First-principles data

1. BSb (space group F-43m), (110) surface, 7.4 Å film: DFT (r2SCAN) computed band gap 0.37 eV
2. SrCu$_2$GeSe$_4$ (space group Ama2, orthorhombic): hybrid DFT (HSE06) computed band gap 1.71 eV
3. delafossite-type CuTaN$_2$: hybrid DFT (HSE06) computed band gap 1.51 eV; vs experiment: optical gap = 1.5 eV (powder, diffuse reflectance)
4. RbW2SbO8 (space group Cc): DD-r²SCANH with spin-orbit coupling computed band gap 3.99 eV
5. Cd2SSe (space group P-4m2), +2% uniaxial strain along [001]: GLLB-SC computed band gap 1.76 eV
6. brucite MgH$_2$O$_2$, uniaxial strain ∥ [11-20]: +1%, transverse dimensions constant: GW (G0W0@PBE) computed band gap 7.38 eV
7. CsYO$_2$ (space group P6$_3$/mmc, hexagonal): r²SCANh computed band gap 4.11 eV
8. NaAuI$_2$ (space group R-3m, rhombohedral): hybrid DFT (HSE06) computed band gap 3.73 eV
9. TlGaF4 (space group Cmcm): DD-r²SCANH with spin-orbit coupling computed band gap 6.64 eV
10. Ta$_2$O$_5$ (space group Pmm2, orthorhombic), under uniaxial strain of +0.8% in the [010] direction: DFT-PBEsol computed band gap 1.82 eV; vs experiment: unstrained Ta2O5 (Amm2): band gap = 4.0 eV (powder, diffuse reflectance)
11. antifluorite K$_2$S: HSE06@PBE computed band gap 3.36 eV
12. RbCrI$_3$ (space group P6$_3$/mmc, hexagonal): DFT-PBE computed band gap 0.00 eV
13. Ta2CuAl (space group P4/mmm): DFT-PBE computed band gap 0.00 eV
14. K$_2$Al$_2$O$_3$F$_2$ (space group C2/m, monoclinic): hybrid DFT (HSE06) computed band gap 5.83 eV
15. Ca$_2$AgSbTe$_4$ (space group Cmmm, orthorhombic): hybrid DFT (HSE06) computed band gap 0.00 eV
16. 1T-Lu$_2$CCl$_2$: DD-r²SCANH with spin-orbit coupling computed band gap 1.99 eV
17. Lu$_2$OsCF$_2$ (space group Immm, orthorhombic): r²SCAN+rVV10 computed band gap 0.00 eV
18. NaAlSe2 (space group I-42d): r²SCAN+rVV10 computed band gap 3.30 eV
19. rock-salt SnSb(110) slab (space group Fm-3m, cubic), film 17.2 angstroms in thickness: DFT-PBEsol computed band gap 0.00 eV; vs experiment: bulk SnSb (alloy, R-3m): band gap = 0 eV (metallic, no gap)
20. BaZnF$_4$ (space group Cmc2$_1$, orthorhombic): GW (G0W0@r²SCAN) computed band gap 8.94 eV
21. GaAlBAs$_3$ (space group P3m1, trigonal), (11-20)-plane biaxial strain: +2%: HSE03 computed band gap 0.58 eV
22. In$_2$AlAs$_2$Sb (space group Imm2, orthorhombic), under uniaxial strain of +2.4% in the [001] direction: DFT (LDA) computed band gap 0.00 eV
23. CsCl-type TiCo, uniaxial strain ∥ [111]: -2.25%, transverse dimensions constant: LDA (VWN) computed band gap 0.00 eV; vs experiment: unstrained TiCo (Pm-3m): band gap = 0 eV (a metal, no gap)
24. NiGeSe (space group Pmn2$_1$, orthorhombic): DFT (r2SCAN) computed band gap 0.00 eV